{"compound": "Ta₃Au₂", "space_group": "I4/mmm", "method": "vdW-DF3-opt1", "volume per atom [Å³/atom]": 17.4}
{"compound": "YGa", "space_group": "Cmcm", "method": "SevenNet-0 (machine-learned potential)", "volume per atom [Å³/atom]": 24.1, "experimental value": "volume 23.79 Å³/atom (diffraction)"}
{"compound": "PtGe₂ (platinum digermanide)", "space_group": "Pnnm", "system": "ε_[001] = +2.4%, uniaxial", "method": "GGA-PBEsol", "volume per atom [Å³/atom]": 17.6, "experimental value": "unstrained PtGe2 (Pnnm): volume 17.39 Å³/atom (diffraction)"}
{"compound": "Rb₂Al₂Sb₂O₇", "space_group": "P3̄m1", "method": "r2SCAN+rVV10", "volume per atom [Å³/atom]": 17.7}
{"compound": "1T-niobium diselenide", "system": "ε_[112̄0] = +1.2%, uniaxial", "method": "r2SCAN+rVV10", "volume per atom [Å³/atom]": 22.2, "experimental value": "unstrained NbSe2 (P-6m2): volume 21.56 Å³/atom (diffraction)"}
{"compound": "CoNi₉Al₂", "space_group": "P1̄", "method": "r²SCAN", "volume per atom [Å³/atom]": 10.9}
{"compound": "Ta₂NbO₈", "space_group": "Cmm2", "method": "r²SCAN", "volume per atom [Å³/atom]": 14.3}
{"compound": "Ti₆NbAlC₄", "space_group": "P6̄m2", "method": "r²SCAN", "volume per atom [Å³/atom]": 12.8}
{"compound": "MoCo", "space_group": "P4/mmm", "method": "GGA-PBEsol", "volume per atom [Å³/atom]": 12.5}
{"compound": "Li₂TlBi₃S₆", "space_group": "C2/m", "method": "r²SCAN", "volume per atom [Å³/atom]": 24.3}
{"compound": "CdZr₃C₂", "space_group": "P6₃/mmc", "method": "PET-OMat-S (machine-learned potential)", "volume per atom [Å³/atom]": 16.7}
{"compound": "CsCo2F6", "space_group": "I41/amd", "method": "r2SCAN+U", "volume per atom [Å³/atom]": 15.3}
{"compound": "ScF₃ (scandium fluoride)", "space_group": "P222₁", "method": "r²SCAN", "volume per atom [Å³/atom]": 12.3, "experimental value": "ScF3 (Pm-3m): volume 16.15 Å³/atom (300 K, diffraction)"}
{"compound": "YP5", "space_group": "P21/m", "system": "+1.6% uniaxial strain along [010]", "method": "r²SCAN", "volume per atom [Å³/atom]": 20.6}
{"compound": "Rb₂LiBiF₆", "space_group": "Fm3̄m", "method": "HSE06", "volume per atom [Å³/atom]": 16.8}
{"compound": "VFePt₂", "space_group": "P4/mmm", "method": "LDA", "remark": "doubtful", "volume per atom [Å³/atom]": 13.1}
{"compound": "Ni₂Ga₂O₅", "space_group": "P2₁/m", "method": "r2SCAN+U", "volume per atom [Å³/atom]": 9.9}
{"compound": "MgZrCl₆", "space_group": "P3̄1c", "method": "r2SCAN+rVV10", "volume per atom [Å³/atom]": 25.4}
{"compound": "Tl₂CdFeCl₆", "space_group": "P4mm", "method": "r2SCAN+U+rVV10", "volume per atom [Å³/atom]": 25.5}
{"compound": "GeSe (germanium selenide)", "space_group": "R3̄m", "method": "r2SCAN+rVV10", "volume per atom [Å³/atom]": 23.7, "experimental value": "GeSe (Pnma): volume 22.91 Å³/atom (diffraction)"}
{"compound": "MgRhZn₆", "space_group": "P6/mmm", "method": "r²SCAN", "volume per atom [Å³/atom]": 14.8}
{"compound": "LaScHfPt₂", "space_group": "I4̄m2", "method": "r²SCAN", "volume per atom [Å³/atom]": 22.9}
{"compound": "DyVO₄ (dysprosium vanadate)", "space_group": "I4₁/amd", "method": "AM05", "volume per atom [Å³/atom]": 13.2, "experimental value": "volume 13.34 Å³/atom (diffraction)"}
{"compound": "Ti₄V₉", "space_group": "R3̄m", "method": "r²SCAN", "volume per atom [Å³/atom]": 14.8}